Simulation summary

Crystal  Space group  Functional  Remark  Result  expt.
La3ScTe4  Cmmm  r2SCAN+rVV10  -  convex hull distance ΔE<sub>hull</sub> 56 meV/atom; E<sub>coh</sub> per atom 5.03 eV/atom; total density of states (TDOS) at E<sub>F</sub> 0.71 per eV per atom; γ<sub>bare</sub> 13.28 mJ/(mol K²); ρ<sub>calc</sub> 6.38 g/cm³; formation energy with SOC -1.659 eV/atom  -
WPdPt<sub>6</sub>  No. 123  r2SCAN meta-GGA  -  convex hull distance ΔE<sub>hull</sub> 5 meV/atom; E<sub>coh</sub> per atom 5.98 eV/atom; total density of states (TDOS) at E<sub>F</sub> 0.75 per eV per atom; γ<sub>bare</sub> 14.08 mJ/(mol K²); ρ<sub>calc</sub> 19.94 g/cm³; formation energy with SOC -0.192 eV/atom  -
Sr2SnSe4  Ama2  r2SCAN, harmonic, at constant volume  -  harmonic heat capacity C<sub>V</sub> at 298 K (r2SCAN) 168.7 J/(mol K)  -
SrCa<sub>2</sub>As<sub>2</sub>  No. 164  DFT (PBEsol)  -  lowest zone-center optical phonon frequency (negative if imaginary) 96.79 cm-1; mean high-frequency relative permittivity 7.497; average linear CTE at 300 K 13.43 ppm/°C; mode-averaged Grüneisen parameter at T = 300 K 1.146; constant-pressure heat capacity (Cp) at 300 K 121.15 J/(mol K); entropy at 298.15 K 188.50 J/(mol K)  -
SrAu<sub>2</sub>Ga<sub>2</sub>  No. 129  r2SCAN meta-GGA  -  convex hull distance ΔE<sub>hull</sub> 0.0 meV/atom; E<sub>coh</sub> per atom 3.50 eV/atom; total density of states (TDOS) at E<sub>F</sub> 0.41 per eV per atom; γ<sub>bare</sub> 4.85 mJ/(mol K²); ρ<sub>calc</sub> 9.65 g/cm³; formation energy with SOC -0.658 eV/atom  -
Ta<sub>4</sub>W<sub>2</sub>Ru<sub>3</sub>  No. 164  PBEsol+DMFT  -  electronic specific-heat coefficient γ 27.585 mJ/(mol K²)  -
Ag<sub>6</sub>ZnSb  No. 2  r2SCAN meta-GGA  -  convex hull distance ΔE<sub>hull</sub> 105 meV/atom; E<sub>coh</sub> per atom 2.57 eV/atom; total density of states (TDOS) at E<sub>F</sub> 0.25 per eV per atom; γ<sub>bare</sub> 4.80 mJ/(mol K²); ρ<sub>calc</sub> 9.22 g/cm³; formation energy with SOC 0.081 eV/atom  -
Gd3CCl3  I4132  r2SCAN meta-GGA  -  convex hull distance ΔE<sub>hull</sub> 0.0 meV/atom; E<sub>coh</sub> per atom 5.16 eV/atom; total density of states (TDOS) at E<sub>F</sub> 0.24 per eV per atom; γ<sub>bare</sub> 3.92 mJ/(mol K²); ρ<sub>calc</sub> 6.24 g/cm³  -
MnW3Fe2B4  Amm2  PBEsol+DMFT  -  electronic specific-heat coefficient γ 94.28 mJ/(mol K²)  -
Sr2Pd2In  C2/c  r2SCAN meta-GGA  -  convex hull distance ΔE<sub>hull</sub> 0.0 meV/atom; E<sub>coh</sub> per atom 3.55 eV/atom; total density of states (TDOS) at E<sub>F</sub> 0.31 per eV per atom; γ<sub>bare</sub> 3.65 mJ/(mol K²); ρ<sub>calc</sub> 6.50 g/cm³  -
amorphous HfAlON (21.8 at.% Hf, 16.4 at.% Al, 48.8 at.% O and 13 at.% N)  -  r2SCAN+rVV10  a learned potential made the glass  phonon entropy at 300 K 2.12 k_B per atom; ZPVE 76.9 meV/atom  -
Ta<sub>2</sub>CoAs  No. 38  r2SCAN meta-GGA  -  convex hull distance ΔE<sub>hull</sub> 112 meV/atom; E<sub>coh</sub> per atom 6.19 eV/atom; total density of states (TDOS) at E<sub>F</sub> 0.52 per eV per atom; γ<sub>bare</sub> 4.88 mJ/(mol K²); ρ<sub>calc</sub> 13.55 g/cm³; formation energy with SOC -0.311 eV/atom  -
Pt<sub>3</sub>Cd  No. 65  r2SCAN meta-GGA  -  convex hull distance ΔE<sub>hull</sub> 0.0 meV/atom; E<sub>coh</sub> per atom 4.77 eV/atom; total density of states (TDOS) at E<sub>F</sub> 0.80 per eV per atom; γ<sub>bare</sub> 7.56 mJ/(mol K²); ρ<sub>calc</sub> 18.1 g/cm³; formation energy with SOC -0.217 eV/atom  -
SrCa<sub>2</sub>SbN  No. 123  r2SCAN meta-GGA  -  phonon entropy at 50 K 19.0 J/(mol K); phonon entropy at 100 K 59.0 J/(mol K); phonon entropy at 200 K 123.0 J/(mol K); phonon entropy at 298 K 167.5 J/(mol K); phonon entropy at 600 K 250.5 J/(mol K); phonon entropy at 1000 K 313.5 J/(mol K)  -
Mg6AuGa2  P-62m  r2SCAN meta-GGA  -  convex hull distance ΔE<sub>hull</sub> 5 meV/atom; E<sub>coh</sub> per atom 2.43 eV/atom; total density of states (TDOS) at E<sub>F</sub> 0.35 per eV per atom; γ<sub>bare</sub> 7.47 mJ/(mol K²); ρ<sub>calc</sub> 4.55 g/cm³; formation energy with SOC -0.284 eV/atom  -
Y<sub>8</sub>Bi<sub>3</sub>Te<sub>4</sub>Se  No. 166  r2SCAN+rVV10  -  convex hull distance ΔE<sub>hull</sub> 32 meV/atom; E<sub>coh</sub> per atom 4.91 eV/atom; total density of states (TDOS) at E<sub>F</sub> 0.36 per eV per atom; γ<sub>bare</sub> 13.4 mJ/(mol K²); ρ<sub>calc</sub> 6.87 g/cm³; formation energy with SOC -1.447 eV/atom  -
Ca<sub>16</sub>Sn<sub>15</sub>SiO<sub>48</sub>  No. 2  r2SCAN, harmonic, at constant volume  -  harmonic heat capacity C<sub>V</sub> at 298 K (r2SCAN) 1560 J/(mol K)  -
Ba<sub>3</sub>RhPt<sub>6</sub>B<sub>2</sub>  No. 166  r2SCAN meta-GGA  -  convex hull distance ΔE<sub>hull</sub> 76 meV/atom; E<sub>coh</sub> per atom 5.51 eV/atom; total density of states (TDOS) at E<sub>F</sub> 0.39 per eV per atom; γ<sub>bare</sub> 11.0 mJ/(mol K²); ρ<sub>calc</sub> 12.83 g/cm³; formation energy with SOC -0.646 eV/atom  -
Nb<sub>4</sub>Zn  No. 12  r2SCAN meta-GGA  -  convex hull distance ΔE<sub>hull</sub> 100 meV/atom; E<sub>coh</sub> per atom 5.42 eV/atom; total density of states (TDOS) at E<sub>F</sub> 0.96 per eV per atom; γ<sub>bare</sub> 11.30 mJ/(mol K²); ρ<sub>calc</sub> 8.35 g/cm³  -
Sr<sub>8</sub>RuPt<sub>3</sub>  No. 221  PBEsol+DMFT  -  electronic specific-heat coefficient γ 23.52 mJ/(mol K²)  -
amorphous SiBON (26.7 at.% Si, 14.4 at.% B, 26.5 at.% O and 32.4 at.% N)  -  r2SCAN+rVV10  a learned potential made the glass  phonon entropy at 300 K 1.29 k_B per atom; ZPVE 119 meV/atom  -
Ag2CuS2  Immm  r2SCAN meta-GGA  -  convex hull distance ΔE<sub>hull</sub> 81 meV/atom; E<sub>coh</sub> per atom 3.22 eV/atom; total density of states (TDOS) at E<sub>F</sub> 0.35 per eV per atom; γ<sub>bare</sub> 4.15 mJ/(mol K²); ρ<sub>calc</sub> 5.73 g/cm³  -
amorphous Fe-Co-B (36 at.% Co and 14 at.% B, balance Fe)  -  r2SCAN meta-GGA  a learned potential made the glass  phonon entropy at 300 K 3.18 k_B per atom; ZPVE 45.0 meV/atom  -
Mg4Pd5Au  P4/mmm  r2SCAN meta-GGA  -  convex hull distance ΔE<sub>hull</sub> 39 meV/atom; E<sub>coh</sub> per atom 3.70 eV/atom; total density of states (TDOS) at E<sub>F</sub> 0.29 per eV per atom; γ<sub>bare</sub> 6.8 mJ/(mol K²); ρ<sub>calc</sub> 8.69 g/cm³; formation energy with SOC -0.616 eV/atom  -
MoAl<sub>3</sub>  No. 123  PBEsol+DMFT  -  electronic specific-heat coefficient γ 5.940 mJ/(mol K²)  -
laitakarite (Bi<sub>4</sub>Se<sub>3</sub>)  No. 166  r2SCAN+rVV10, harmonic  -  maximum phonon energy ħω_max (r²SCAN) 167 cm-1; r²SCAN-calculated S<sub>vib</sub> at 298 K 341.6 J/(mol K); ω of the most imaginary phonon mode (vdW-corrected r2SCAN, negative, 0 if absent) 0 cm-1  standard entropy = 391 J/(mol K) (powder, 298 K, EMF of concentration cells)
Sr2DyNbO6  P21/c  r2SCAN meta-GGA  -  heat capacity C<sub>v</sub> at 50 K 43 J/(mol K); heat capacity C<sub>v</sub> at 100 K 102 J/(mol K); heat capacity C<sub>v</sub> at 200 K 173 J/(mol K); heat capacity C<sub>v</sub> at 298 K 205 J/(mol K); heat capacity C<sub>v</sub> at 600 K 236 J/(mol K); heat capacity C<sub>v</sub> at 1000 K 244 J/(mol K)  -
SrNiSn<sub>2</sub>Ge  No. 107  r2SCAN meta-GGA  -  convex hull distance ΔE<sub>hull</sub> 21 meV/atom; E<sub>coh</sub> per atom 3.82 eV/atom; total density of states (TDOS) at E<sub>F</sub> 0.31 per eV per atom; γ<sub>bare</sub> 3.60 mJ/(mol K²); ρ<sub>calc</sub> 6.71 g/cm³; formation energy with SOC -0.446 eV/atom  -
Ti<sub>2</sub>HfCN<sub>2</sub>  No. 139  DFT (PBEsol)  -  lowest zone-center optical phonon frequency (negative if imaginary) 188.4 cm-1; average linear CTE at 300 K 7.474 ppm/°C; mode-averaged Grüneisen parameter at T = 300 K 2.022; constant-pressure heat capacity (Cp) at 300 K 115.92 J/(mol K); entropy at 298.15 K 107.70 J/(mol K)  -
Heusler TiCo<sub>2</sub>Sn  No. 225  PBEsol+DMFT  -  electronic specific-heat coefficient γ 24.392 mJ/(mol K²)  -
Sc<sub>2</sub>Ni<sub>3</sub>Pd<sub>3</sub>  No. 47  r2SCAN meta-GGA  -  convex hull distance ΔE<sub>hull</sub> 53 meV/atom; E<sub>coh</sub> per atom 4.87 eV/atom; total density of states (TDOS) at E<sub>F</sub> 0.78 per eV per atom; γ<sub>bare</sub> 14.80 mJ/(mol K²); ρ<sub>calc</sub> 8.61 g/cm³  -
zeta-Fe2N-type CV<sub>2</sub>  -  PBEsol+DMFT  -  electronic specific-heat coefficient γ 4.596 mJ/(mol K²)  VC0.5 (alloy, orthorhombic, Pbcn): Sommerfeld coefficient = 2.27 mJ/(mol K²)